Simulation summary

rhombohedral antimony telluride
functional: DFT (r2SCAN)
isotropic shear modulus: 12.1 GPa
isotropic Young's modulus: 29.6 GPa
isotropic Poisson's ratio: 0.223
elastic constant C11: 66.0 GPa
elastic constant C12: 17.3 GPa
elastic constant C13: 8.0 GPa
measured: shear modulus = 18 GPa (polycrystal, 300 K, resonant ultrasound), Young's modulus = 45 GPa (polycrystal, 300 K, resonant ultrasound)

spinel zinc thiochromite [Fd-3m, #227]
functional: RPBE
isotropic shear modulus: 39.1 GPa
isotropic Young's modulus: 101 GPa
isotropic Poisson's ratio: 0.286
elastic constant C11: 121 GPa
elastic constant C12: 56.9 GPa
elastic constant C13: 56.9 GPa

B1 potassium bromide
functional: PBE+D3
isotropic shear modulus: 8.36 GPa
isotropic Young's modulus: 21.4 GPa
isotropic Poisson's ratio: 0.278
elastic constant C11: 40.0 GPa
elastic constant C12: 4.1 GPa
elastic constant C13: 4.1 GPa
measured: shear modulus = 7.85 GPa, Young's modulus = 26.9 GPa (cubic, single crystal), Poisson's ratio = 0.3 (rocksalt), C11 = 34.6 GPa (rock-salt, single crystal, 293 K), C12 = 5.6 GPa (single crystal, 298 K, adiabatic)

rock-salt lithium chloride
functional: HSE06+D3
isotropic shear modulus: 28.3 GPa
isotropic Young's modulus: 68.4 GPa
isotropic Poisson's ratio: 0.211
elastic constant C11: 73.6 GPa
elastic constant C12: 22.4 GPa
elastic constant C13: 22.4 GPa
measured: shear modulus = 19.23 GPa (NaCl structure, polycrystal, 298 K, Voigt-Reuss-Hill average of single-crystal constants, from single-crystal elastic constants), Young's modulus = 47.97 GPa (NaCl structure, polycrystal, 298 K, Voigt-Reuss-Hill average of single-crystal constants, from single-crystal elastic constants), Poisson's ratio = 0.245 (298 K), C11 = 49.4 GPa (single crystal, 300 K), C12 = 22.8 GPa (single crystal, 300 K)

zinc-blende cadmium telluride
functional: vdW-DF2
isotropic shear modulus: 11.0 GPa
isotropic Young's modulus: 29.2 GPa
isotropic Poisson's ratio: 0.333
elastic constant C11: 37.9 GPa
elastic constant C12: 24.7 GPa
elastic constant C13: 24.7 GPa
measured: shear modulus = 14.2 GPa, Young's modulus = 38 GPa (polycrystal, 298 K), Poisson's ratio = 0.4, C11 = 53.3 GPa (zinc blende), C12 = 36.9 GPa (300 K)

cyanospinel potassium tetracyanomercurate
functional: BEEF-vdW
isotropic shear modulus: 2.45 GPa
isotropic Young's modulus: 7.00 GPa
isotropic Poisson's ratio: 0.429
elastic constant C11: 20.6 GPa
elastic constant C12: 14.2 GPa
elastic constant C13: 14.2 GPa

C54 TiSi2 [Fddd]
functional: BLYP
isotropic shear modulus: 91.5 GPa
isotropic Young's modulus: 217 GPa
isotropic Poisson's ratio: 0.187
elastic constant C11: 241 GPa
elastic constant C12: 20.5 GPa
elastic constant C13: 80.5 GPa
measured: shear modulus = 116.9 GPa (single crystal, Hill average of Nakamura's measured elastic constants), Young's modulus = 270 GPa (orthorhombic), Poisson's ratio = 0.24

Ca2Fe2O5 [Pnma]
functional: vdW-DF2
isotropic shear modulus: 47.0 GPa
isotropic Young's modulus: 124 GPa
isotropic Poisson's ratio: 0.319
elastic constant C11: 178 GPa
elastic constant C12: 86.0 GPa
elastic constant C13: 77.6 GPa

lutetium [P6_3/mmc, #194]
functional: r2SCANh
isotropic shear modulus: 40.1 GPa
isotropic Young's modulus: 94.8 GPa
isotropic Poisson's ratio: 0.183
elastic constant C11: 104 GPa
elastic constant C12: 34.4 GPa
elastic constant C13: 12.8 GPa
measured: shear modulus = 27.2 GPa (single crystal, Hill average of measured single-crystal constants), Young's modulus = 68.4 GPa (hcp, 300 K), Poisson's ratio = 0.261 (polycrystal, 295 K), C11 = 90.25 GPa (hcp, single crystal, 77.2 K), C12 = 32 GPa (hcp, single crystal, 300 K), C13 = 28 GPa (single crystal)

spinel tin nitride
functional: AM05
isotropic shear modulus: 99.4 GPa
isotropic Young's modulus: 251 GPa
isotropic Poisson's ratio: 0.262
elastic constant C11: 264 GPa
elastic constant C12: 132 GPa
elastic constant C13: 132 GPa
measured: shear modulus = 64 GPa (γ, spinel, nanoindentation)

AlTa4C3 MAX phase
functional: MS2
isotropic shear modulus: 159 GPa
isotropic Young's modulus: 394 GPa
isotropic Poisson's ratio: 0.242
elastic constant C11: 485 GPa
elastic constant C12: 142 GPa
elastic constant C13: 149 GPa
measured: shear modulus = 132 GPa (β, 413 MAX phase), Young's modulus = 324 GPa (β, 413 MAX phase), Poisson's ratio = 0.23 (β)

crocoite (lead chromate)
functional: revTPSS
isotropic shear modulus: 20.1 GPa
isotropic Young's modulus: 52.3 GPa
isotropic Poisson's ratio: 0.299
elastic constant C11: 103 GPa
elastic constant C12: 19.0 GPa
elastic constant C13: 30.3 GPa

zirconium silicon sulfide [P4/nmm, #129]
functional: hybrid DFT (HSE06)
isotropic shear modulus: 102 GPa
isotropic Young's modulus: 246 GPa
isotropic Poisson's ratio: 0.210
elastic constant C11: 281 GPa
elastic constant C12: 74.7 GPa
elastic constant C13: 80.2 GPa

cesium manganese bromide [P6_3/mmc, #194]
functional: PBE+D3
isotropic shear modulus: 7.37 GPa
isotropic Young's modulus: 19.1 GPa
isotropic Poisson's ratio: 0.293
elastic constant C11: 27.5 GPa
elastic constant C12: 9.8 GPa
elastic constant C13: 6.2 GPa

gamma-CuI [F-43m]
functional: r2SCANh
isotropic shear modulus: 15.4 GPa
isotropic Young's modulus: 41.2 GPa
isotropic Poisson's ratio: 0.336
elastic constant C11: 53.8 GPa
elastic constant C12: 36.0 GPa
elastic constant C13: 36.0 GPa
measured: C11 = 45.1 GPa (sphalerite), C12 = 30.7 GPa (sphalerite)

α-Cr2Zr
functional: revPBE
isotropic shear modulus: 55.7 GPa
isotropic Young's modulus: 151 GPa
isotropic Poisson's ratio: 0.355
elastic constant C11: 242 GPa
elastic constant C12: 139 GPa
elastic constant C13: 139 GPa